[HSE06] rhombohedral cadmium metastannate: calculated minimum direct band gap = 2.878 eV [lab value: band gap = 3.07 eV (ilmenite)]
[HSE06] orthorhombic HgCdAs₄ [C222₁]: calculated smallest valence-to-conduction band separation at the same k-point = 0.59 eV
[r2SCAN] trigonal CsY(SO₄)₂ [P-3]: S-site V_zz = -3.03 ×10²¹ V/m², asymmetry parameter η of the S EFG tensor = 0.00, magnitude of e²qQ/h at the S site = 5.09 MHz, highest zero-field quadrupole resonance frequency of the S nuclei = 2.54 MHz
[PBEsol] RhCo4Ga5 [P4/mmm], neutral Co vacancy (next to 6 Co and 8 Ga), 40-atom cell, from the pure elements: formation enthalpy = 0.46 eV
[LDA] lithium niobate-type magnesium titanium trioxide: volume = 9.9 Å3/atom [lab value: MgTiO3 (R-3): volume = 10.25 Å³/atom (diffraction)]
[r2SCAN] MoIr2Zn2 [Cmmm]: ε″ (interband, 0.5 eV) = 40, ε″ (interband, 0.75 eV) = 30, ε″ (interband, 1 eV) = 33, ε″ (interband, 1.25 eV) = 41, ε″ (interband, 1.5 eV) = 37, ε″ (interband, 2 eV) = 29
[r2SCAN+DMFT at 600 K with a fixed double counting] trigonal Li₈LuScTi₄Te₁₃ [P3m1]: magnetic-ion share of the DMFT DOS at the gap edge where that share is smaller (0 if gapless or if a wide band sets the gap) = 0.00 %
[r2SCAN] δ′-dititanium nitride [I4₁/amd], single copper impurity atom: copper heat of solution = 2.74 eV, enthalpy of dissolution per Cu atom at saturation = 2.86 eV, ΔV per Cu atom = -1.4 Å³, heat of solution at saturation minus that from the element = 0.12 eV
[r2SCAN] Bi2Mn2O3Se2 [I4/mmm]: bulk modulus = 86 GPa
[r2SCAN] rhombohedral YSc₂S₂ [R-3m]: ω_p = 2.60 eV, rms electron group velocity at E_F = 2.56 ×10⁵ m/s, resistivity–mean free path product (ρλ) = 22.9 ×10⁻¹⁶ Ω m², min. plasma freq. = 2.52 eV, maximum plasma energy ħω_p = 2.74 eV, product of resistivity and electron mean free path along the most favourable axis = 21.9 ×10⁻¹⁶ Ω m²
[r2SCAN+U+rVV10] MnInPuCl6 [P-31c]: volume = 29.9 Å3/atom
[r2SCAN] orthorhombic CrRuRh₂ [Pmm2], 99Ru Mössbauer effect: Ru Mössbauer shift δ (w.r.t. Ru metal) = 0.00 mm/s, Ru quadrupole coupling constant = 0.10 mm/s, Ru-site V_zz = 1.31 ×10²¹ V/m², asymmetry parameter η of the Ru EFG tensor = 0.44